Simulation summary

r²SCAN gives CrPt4 in I4/m (remark: not the ground state) an energy of formation of -0.20 eV per atom.

PBEsol+DMFT at 600 K with a fixed double counting gives MnRu4 in R-3m (double counting: fixed, bands: pbesol, kelvin: 600) a magnetic ions' share of the states at the poorer edge of the gap by DMFT, taken as 0 if there is no gap or a wide band sets it of 0.00 %.

r²SCAN+rVV10 predicts that GeRbS3Y in P21/m has an electrons per atom (filled shells, Rb 4p) of 6.0, a band centre from the valence band top (filled shells, Rb 4p) of -10.97 eV, an electrons per atom (filled shells, Y 4d) of 1.8, an electrons per atom (filled shells, Ge 4s) of 1.6, a band centre from the valence band top (filled shells, Ge 4s) of -7.20 eV and an electrons per atom (filled shells, Ge 4p) of 2.1.

r²SCAN gives a (010)-oriented surface of tantalum oxynitride (TaON) in C2/m (TaON-terminated, with TaON beneath) an outer atoms move out from slab middle (Ta) of -0.10 Å.

PET-OMat-S (machine-learned potential) gives ruthenium (Ru) in R-3m a volume of 13.8 Å³ per atom. Experiment gives Ru (P63/mmc) a volume of 13.57 Å³/atom (diffraction).

HSE gives VSn2PtS8 in P2/m (-1.2% uniaxial strain along [100]) (remark: doubtful: the cells may be in different spin or electronic states, so their differences needn't come from the stated change) a largest spin moment on one atom of 1.124 μB.

r²SCAN gives AgAu3Sn3 in Cm (-1% biaxial strain in the (100) plane) a calculated band gap of 0.00 eV.

HISS predicts that a (100)-oriented surface of Al5Ni3Ru2 in Cmmm (4.1 Å film) has a density of states within about 0.2 eV of the Fermi level of 0.466 states/eV per atom.

PET-OMat-S (machine-learned potential) gives Mg5PdSn in P4/mmm a lowest optical phonon at the zone centre (negative if imaginary) of 90.70 cm⁻¹.

r²SCAN gives Ga4ScV2 in I4/mmm a mean phonon frequency (Sc) of 192 cm-1, a mean phonon frequency (V) of 231 cm-1 and a mean phonon frequency (Ga) of 165 cm-1.

r²SCAN gives Fe4Ni15Ta in P4/mmm a calculated band gap of 0.00 eV.

r²SCAN predicts that TiMnRuIr in F-43m has a colour CIELAB (L*) of 81, a colour CIELAB (a*) of -2, a colour CIELAB (b*) of 0.00 and a colour CIELAB (C*) of 2.

PBEsol+DMFT gives HfSe3TeV in Pm (on the lattice of HfTaSe3Te) a largest lasting moment of a d shell in the paramagnet of 1.437 μB, a largest instantaneous moment of a d shell of 2.182 μB and a mass enhancement of the quasiparticles of 2.392.

r²SCAN gives O13Pb4ScTa3 in R3m an energy above hull of 0.0 meV/atom, a cohesive energy of 6.20 eV/atom, a density of 8.98 g/cm³ and a formation energy with spin-orbit coupling of -2.512 eV/atom.

HSE gives As3Ga4In3Sb4 in R3m (+3.6% biaxial strain in the (0001) plane, other dimensions held) a calculated band gap of 0.00 eV.

r²SCAN gives a (001)-oriented surface of NNi2Ta3W in I41/amd (no spin) a surface energy of 3.20 J/m².

r²SCAN+U+rVV10 predicts that Br2H6MnN2 in C2/m has a field gradient Vzz (Mn) of -9.46 ×10²¹ V/m², a field gradient's asymmetry (Mn) of 0.07, a quadrupole coupling size (Mn) of 75.5 MHz, a highest NQR line (Mn) of 22.6 MHz, a field gradient Vzz (N) of -5.74 ×10²¹ V/m² and a field gradient's asymmetry (N) of 0.05.

r²SCAN+rVV10 predicts that a randomly substituted solid solution of W(Te1−xSx)2 (x = 0.0665) in P63/mmc has a volume of 25.3 Å³ per atom.

r²SCAN+rVV10 shifted to the HSE06 gap gives Sr2ZnBr6 in P21/c an onset of direct absorption at 1 per μm of 5.02 eV, a calculated onset above band gap of 0.14 eV, an onset of direct absorption at 10 per μm of 5.36 eV, a direct absorption at 589 nm of 0.00 per μm and an efficiency of an ideal solar cell 0.5 μm thick by direct absorption of 0.0 %.

r²SCAN+rVV10 gives AgAuBr2 in C2/m a mean Bader basin volume (Ag) of 19.5 Å³, a mean Bader basin volume (Au) of 24.9 Å³ and a mean Bader basin volume (Br) of 31.8 Å³.

GGA-PBEsol gives Cl6K2PbSn in R3 a lowest optical phonon at the zone centre (negative if imaginary) of 57.03 cm⁻¹, a mean electronic relative permittivity of 3.833, a long-wavelength refractive index (mean over directions) of 1.958 and a birefringence (extraordinary less ordinary index) of -0.012.

r²SCAN+U gives nickelblödite (Na2Ni(SO4)2·4H2O) a Curie Weiss temperature of -0.25 K.

r²SCAN+U gives Mg3O10W2 in P-1 (remark: the magnetic order is undecided) a largest atomic moment of 0.40 μB, a magnetisation of 0.07 T, a size of the spin polarisation at Fermi level of 100 % and a lead of parallel spins over the best other order of 0.0 meV per magnetic atom.

PBE+U gives Fe3P in I-4 a bulk modulus of 86 GPa. As measured, it has a bulk modulus of 162.1 GPa (single crystal, 300 K, single-crystal XRD in a diamond anvil cell with neon).